Computed values

| formula | space group | theory | heat capacity at constant pressure at 300 K by a learned potential [J/(mol K)] | measured |
|---|---|---|---|---|
| AsKMgO$_3$ | P2$_1$3 | a learned potential, quasi-harmonic to first order, at constant pressure, on a structure that the potential relaxed and DFT didn't | 126.6 | - |
| calcium magnesium nickel nitride Ca$_2$MgNi$_3$N$_3$ | Amm2 | a learned potential, quasi-harmonic to first order, at constant pressure, on a structure that the potential relaxed and DFT didn't | 180.9 | - |
| LiHo$_2$In intermetallic | Fm$\bar{3}$m | PET-OMat, quasi-harmonic to first order, at constant pressure (on a structure that the potential relaxed and DFT didn't) | 96.4 | - |
| lithium palladium silicide LiPd$_2$Si$_2$ | I4/mmm | PET-OMAD, quasi-harmonic to first order, at constant pressure (on a structure that the potential relaxed and DFT didn't) | 115.5 | - |
| La$_5$Pt$_3$Al$_2$ intermetallic | I2$_1$3 | a learned potential, quasi-harmonic to first order, at constant pressure, on a structure that the potential relaxed and DFT didn't | 245 | - |
| LaY$_2$Tc intermetallic | Pnma | a learned potential, quasi-harmonic to first order, at constant pressure, on a structure that the potential relaxed and DFT didn't | 98.4 | - |
| palladium germanide PdGe | Pnma | a learned potential, quasi-harmonic to first order, at constant pressure, on a structure that the potential relaxed and DFT didn't | 48.4 | - |
| lutetium palladium bismuth arsenide Lu$_3$Pd$_3$Bi$_2$As | P$\bar{6}$2m | a learned potential, quasi-harmonic to first order, at constant pressure, on a structure that the potential relaxed and DFT didn't | 228.6 | - |
| PaTc$_2$ intermetallic | I4$_1$/amd | PET-OMat, quasi-harmonic to first order, at constant pressure (on a structure that the potential relaxed and DFT didn't) | 72.3 | - |
| magnesium technetium silicide MgTcSi | P4/nmm | a learned potential, quasi-harmonic to first order, at constant pressure, on a structure that the potential relaxed and DFT didn't | 67.8 | - |
| Pd$_2$In$_3$Sn intermetallic | Pmma | a learned potential, quasi-harmonic to first order, at constant pressure, on a structure that the potential relaxed and DFT didn't | 148.8 | - |
| Ca3Mg4Ir3 | Im-3m | a learned potential, quasi-harmonic to first order, at constant pressure, on a structure that the potential relaxed and DFT didn't | 237 | - |
| magnesium palladium lead boride MgPd$_6$PbB | P4/nmm | a learned potential, quasi-harmonic to first order, at constant pressure, on a structure that the potential relaxed and DFT didn't | 210.6 | - |
| layered lithium cobalt dioxide (LiCoO2) | - | a learned potential, quasi-harmonic to first order, at constant pressure, on a structure that the potential relaxed and DFT didn't | 70.8 | heat capacity = 71.56 J/(mol K) (298.15 K, adiabatic calorimetry) |
| Yb2Bi | I4/mmm | a learned potential, quasi-harmonic to first order, at constant pressure, on a structure that the potential relaxed and DFT didn't | 75.6 | - |
| NbW3 | Fm-3m | PET-MAD, quasi-harmonic to first order, at constant pressure, on a structure that the potential relaxed and DFT didn't | 95.6 | - |